- VBO₄ (space group I-4): DFT-r2SCAN C11 67.9 GPa, C12 -34.9 GPa, C13 11.8 GPa, C33 99.6 GPa, C44 12.9 GPa, C66 32.8 GPa
- MgNb₄Ir₅ intermetallic (space group P4/mmm): DFT-r2SCAN ρλ along the worst axis 12.3 ×10⁻¹⁶ Ω m²
- C8H8AgF3N4O3S (space group P-1): r2SCAN+rVV10 average Bader charge of Ag 0.67 e, average Bader charge of C 0.68 e, average Bader charge of O -1.39 e, average Bader charge of N -1.06 e, average Bader charge of H 0.10 e, average Bader charge of S 3.52 e
- silver niobium sulfide Ag₃NbS₄ (space group P-43m): r2SCAN+rVV10 K_0 27 GPa
- C₂₄H₁₆CuF₆O₄ (space group P-1): r2SCAN+rVV10 H–C nearest-neighbor distance 1.08 Å, C–O nearest-neighbor distance 1.27 Å, C–F nearest-neighbor distance 1.33 Å, shortest C–C bond length 1.38 Å, Cu–O nearest-neighbor distance 1.90 Å
- ZrSiS (space group P4/nmm): r2SCAN+rVV10 atomic volume 17.0 Å^3/atom [measured: volume 16.86 Å³/atom (diffraction)]
- FeCo₃Mn₄ intermetallic (space group Im-3m): MEAM (force field) lowest optical phonon frequency at Γ (imaginary shown as negative) -58.81 1/cm
- Co2B (space group P6222), double counting: fixed, kelvin: 600: r2SCAN+DMFT at 600 K with a fixed double counting smaller of the magnetic-ion shares of the valence and conduction band edge states in DMFT, taken as 0 when no gap exists or a wide band sets it 0.00 %